At the EAM (force field) level, fluorite-type platinum dialuminide (Fm-3m) (at 4.5 GPa) shows a lowest zone-center optical phonon frequency (negative if imaginary) of 230.2 1/cm.
According to SCAN, a sheet of PbI2 (lead iodide) (bilayer, parallel stacking, I over I) has a computed E_g^dir of 2.928 eV.
According to r2SCAN, Mg3Pd3Sn4 (Im-3m) has a magnetic moment of 0.00 μB/atom.
At the PBEsol level, YbGaSn (P63/mmc) shows a phonon-limited electrical resistivity at 300 K in the lowest-resistivity direction of 21.16 micro-ohm cm, an electrical resistivity anisotropy ratio (max/min) of 3.04, a ρ_ph(77 K) from Ziman's resistivity formula of 5.46 micro-ohm cm and a temperature coefficient of the phonon-limited resistivity at 300 K of 0.347 % per K.
According to HSE06, a sheet of BiSbSe3 (remark: doubtful) has an electron affinity (EA) of 4.81 eV.
According to r²SCAN+U+rVV10, RbCrCl3 (Imma) has a ρ of 2.66 g cm⁻³ and an energy above the lowest-energy combination of other phases of 66 meV/atom.
At the r2SCAN level, RbLuZnF6 (F-43m) shows a ρ of 5.03 g cm⁻³, an energy above the lowest-energy combination of other phases of 73 meV/atom and an atomization energy per atom of 4.77 eV per atom.
At the r²SCAN+rVV10 level, Hf4TaNb3O18 (P1) (non-spin-polarized) shows an average volume per atom of 10.2 Å³ per atom.
According to r2SCAN, rhombohedral germanium telluride has a lattice parameter a of 4.187 Å, a c lattice constant of 11.01 Å, a ρ of 5.966 g cm⁻³, an average nearest-neighbor distance of 2.816 Å, a shortest Ge nearest-neighbour distance of 2.816 Å and a maximum first-shell bond length around germanium of 3.287 Å. Experimentally, it has a = 4.173, c = 10.691 Å (300 K, diffraction) and a density of 6.2 g/cm³ (rhombohedral, low-temperature, experimental density).
According to PBEsol, InAuPdSn (P3m1) has a lowest zone-center optical phonon frequency (negative if imaginary) of 83.50 1/cm, a ρ_ph(300 K) in the ab plane of 9.537 micro-ohm cm, a ρ_c (phonon-limited, 300 K) of 21.25 micro-ohm cm, an EPC constant λ of 0.550 and an average distance an electron travels between collisions at 300 K of 9.082 nm.
At the r2SCAN level, Ga (Cmce) (+1% uniaxial strain along [100]) (remark: doubtful) shows a strain energy E_s of 0.461 meV/atom.
According to HSE06, KNa(OCN)2 (R3m) has a computed E_g of 5.84 eV.
According to r²SCAN+U, Rb2CrO4 (rubidium chromate) (P-3m1) has a ρ of 3.50 g cm⁻³ and an energy above the lowest-energy combination of other phases of 35 meV/atom. Experiment gives Rb2CrO4 (orthorhombic, Pnma) a density of 3.518 g/cm³.
At the r²SCAN+U level, AcFeO3 (R-3c) shows an average volume per atom of 12.7 Å³ per atom.
According to optB88-vdW, a sheet of MoSeTe (P-3m1) (2L) has a cleavage energy E_cl of 0.41 J m-2.
At the PBEsol level, GaAl2N3 (I4/mmm) (uniaxially strained by +2% along [100]) shows a c lattice constant of 12.23 Å, a ρ of 5.209 g cm⁻³, an average nearest-neighbor distance of 2.019 Å, a shortest Ga nearest-neighbour distance of 2.071 Å, a maximum first-shell bond length around gallium of 2.078 Å and an average transverse strain of -0.341 %.
At the PBEsol level, ScRu3C (Pm-3m) (wavelength: 450, thickness: 10) shows a minimum plasma energy over polarizations of 4.30 eV, a R(450 nm) of 61 %, a Q_LSP (−ε′/ε″) at 450 nm of 0.00, a L* of 76, an a* value of 1 and a b* value of -8.
At the PET-OMAD-S (machine-learned potential) level, Li8TeS3 (Pm-3m) shows an average volume per atom of 16.8 Å³ per atom.
At the PBEsol level, TaReMoP3 (P-6) shows a bulk modulus of 242 GPa.
At the r2SCAN level, Ba2CuTeO6 (I4/mmm) shows an enthalpy of formation of -2.00 eV per atom.
At the r2SCAN level, NbNi6Sb (Pmm2) shows a magnetic moment of 0.00 μB/atom.
According to r2SCAN, MgSO3·5H2O (P1) has an enthalpy of formation of -1.28 eV per atom.
At the r2SCAN level, Gd2OCl4 (P21/m) shows a largest local moment of 6.88 μB, a saturation magnetization of 0.00 T and an energy of the lowest non-ferromagnetic order relative to the ferromagnetic state of -2 meV per magnetic atom.
At the HSE06 level, SnSi3 (P3m1) (+2% biaxial strain in the (0001) plane, other dimensions held) shows a computed E_g of 0.52 eV.